First-principles data

## Hg<sub>2</sub>Si<sub>2</sub>O<sub>5</sub> (space group C2, No. 5)
HSE06 hybrid DFT results
heat of formation: -2.02 eV per atom

## CaMnFeGe2 (space group I-4m2)
r2SCAN meta-GGA results
heat of formation: -0.38 eV per atom

## VFeO<sub>4</sub> (space group F-43m, No. 216)
r²SCAN+U results
heat of formation: -2.01 eV per atom
experiment: VFeO4 (P-1): formation enthalpy = -277.72 kcal/mol (298 K)

## TlBe<sub>2</sub>BO<sub>3</sub>F<sub>2</sub> (space group R32, No. 155)
r²SCAN+rVV10 results
heat of formation: -2.80 eV per atom

## ThCrS<sub>3</sub> (space group Pnma, No. 62)
r2SCAN meta-GGA results
heat of formation: -1.75 eV per atom

## Pb3SnS4 (space group R3m)
r2SCAN meta-GGA results
heat of formation: -0.61 eV per atom

## NaO<sub>3</sub>Br (space group R3m, No. 160)
LAK results
remark: doubtful: it includes the strain energy of another functional's geometry
heat of formation: -0.68 eV per atom
experiment: NaO3Br (P213): formation enthalpy = -334.1 kJ/mol, or -0.6925 eV/atom (298.15 K, National Bureau of Standards evaluation of thermochemical measurements)

## LaPS (space group Pnma, No. 62)
DFT (PBE) results
heat of formation: -1.62 eV per atom

## Mg4P2Te (space group R-3m)
r²SCAN+rVV10 results
heat of formation: -0.70 eV per atom

## Al<sub>3</sub>YC<sub>3</sub> (space group P6<sub>3</sub>/mmc, No. 194)
r²SCAN+rVV10 results
heat of formation: -0.45 eV per atom

## KP<sub>2</sub>N<sub>3</sub>F<sub>2</sub> (space group P-31m, No. 162)
r2SCAN meta-GGA results
heat of formation: -1.50 eV per atom

## YbCu2Si2 (space group I4/mmm)
r2SCAN meta-GGA results
heat of formation: -0.54 eV per atom

## Ga<sub>2</sub>YN<sub>3</sub> (space group P-3m1, No. 164)
MACE-MPA-0 (machine-learned potential) results
heat of formation: -0.49 eV per atom

## BiLi<sub>2</sub>Na (space group Fm-3m, No. 225)
DFT-LDA results
heat of formation: -0.56 eV per atom

## Zn<sub>4</sub>Li<sub>4</sub>P<sub>3</sub>N (space group P-43m, No. 215)
DFT (PBEsol) results
heat of formation: -0.44 eV per atom

## AlC2N3 (space group Ama2)
rev-vdW-DF2 results
heat of formation: 0.22 eV per atom